rhombohedral Ca3In4O9 [R32]
functional: LAK
remark: doubtful
hole effective mass (harmonic mean over directions): 1.695 mₑ

tetragonal Br5Rb2Ti [P4/mmm]
functional: SevenNet-l3i5 (machine-learned potential)
softest optical mode frequency at q = 0 (negative if unstable): 19.38 1/cm

monoclinic ordered SrIn1.5Al0.5 [Cm]
functional: DFT-r2SCAN
ε″ (interband, 3 eV): 16
ε″ (interband, 5 eV): 3.5

AlB2-type B2Mg [P6/mmm]
functional: optB88-vdW
mean atomic volume: 9.6 Å³/atom
observed: volume = 9.68 Å³/atom (diffraction)